Calculated properties

## Hf$_2$SiZr in Cmcm
r²SCAN results
energy above hull: 70 meV/atom
cohesive energy: 6.31 eV/atom
states at Fermi level: 0.71 per eV per atom
unenhanced Sommerfeld coefficient: 6.64 mJ/(mol K²)
density: 9.75 g/cm³
formation energy with spin-orbit coupling: -0.539 eV/atom

## Hf4IrBi2 in I4/mcm
r²SCAN results
energy above hull: 0.0 meV/atom
cohesive energy: 5.81 eV/atom
states at Fermi level: 0.37 per eV per atom
unenhanced Sommerfeld coefficient: 6.16 mJ/(mol K²)
density: 13.45 g/cm³
formation energy with spin-orbit coupling: -0.495 eV/atom

## Ag$_7$Ba$_3$Pd$_2$ in R$\bar{3}$m
r²SCAN results
energy above hull: 90 meV/atom
cohesive energy: 3.10 eV/atom
states at Fermi level: 0.52 per eV per atom
unenhanced Sommerfeld coefficient: 14.6 mJ/(mol K²)
density: 8.18 g/cm³

## Ca2IrCu in P4/mmm
r²SCAN results
energy above hull: 194 meV/atom
cohesive energy: 3.93 eV/atom
states at Fermi level: 0.27 per eV per atom
unenhanced Sommerfeld coefficient: 2.56 mJ/(mol K²)
density: 6.74 g/cm³
formation energy with spin-orbit coupling: -0.108 eV/atom

## AsCu$_5$Ni$_6$ in Immm
r²SCAN results
energy above hull: 43 meV/atom
cohesive energy: 4.21 eV/atom
states at Fermi level: 0.44 per eV per atom
unenhanced Sommerfeld coefficient: 12.5 mJ/(mol K²)
density: 9.29 g/cm³

## GaIn$_4$Y$_5$ in P4/mmm
r²SCAN results
energy above hull: 42 meV/atom
cohesive energy: 3.91 eV/atom
states at Fermi level: 0.45 per eV per atom
unenhanced Sommerfeld coefficient: 10.6 mJ/(mol K²)
density: 6.29 g/cm³

## Ni$_7$Y$_2$Zn$_3$ in P2/m
r²SCAN results
energy above hull: 0.0 meV/atom
cohesive energy: 4.14 eV/atom
states at Fermi level: 0.54 per eV per atom
unenhanced Sommerfeld coefficient: 15.2 mJ/(mol K²)
density: 7.75 g/cm³

## Mo$_2$TiV$_6$ in C2/m
r²SCAN results
energy above hull: 26 meV/atom
cohesive energy: 4.93 eV/atom
states at Fermi level: 1.21 per eV per atom
unenhanced Sommerfeld coefficient: 25.56 mJ/(mol K²)
density: 7.09 g/cm³

## pyrite-type iridium ditelluride (IrTe2)
r²SCAN results
energy above hull: 98 meV/atom
cohesive energy: 4.14 eV/atom
states at Fermi level: 0.78 per eV per atom
unenhanced Sommerfeld coefficient: 5.52 mJ/(mol K²)
density: 10.81 g/cm³
formation energy with spin-orbit coupling: -0.222 eV/atom
experiment: IrTe2 (C2/m): Sommerfeld coefficient = 1.8 mJ/(mol K²) (at low temperatures, from the heat capacity, on a polycrystal); IrTe2 (P-3m1): density = 10.3 g/cm³ (X-ray density)

## Ca2RuNbO6 in P21/m
r²SCAN results
energy above hull: 28 meV/atom
cohesive energy: 6.07 eV/atom
states at Fermi level: 0.08 per eV per atom
unenhanced Sommerfeld coefficient: 1.9 mJ/(mol K²)
density: 5.22 g/cm³

## Cu$_2$RuZr$_3$ in P4/mmm
r²SCAN results
energy above hull: 47 meV/atom
cohesive energy: 5.50 eV/atom
states at Fermi level: 0.61 per eV per atom
unenhanced Sommerfeld coefficient: 8.58 mJ/(mol K²)
density: 8.01 g/cm³

## CuAu5Ga4 in C2/m
r²SCAN results
energy above hull: 50 meV/atom
cohesive energy: 3.37 eV/atom
states at Fermi level: 0.31 per eV per atom
unenhanced Sommerfeld coefficient: 7.2 mJ/(mol K²)
density: 12.44 g/cm³
formation energy with spin-orbit coupling: -0.143 eV/atom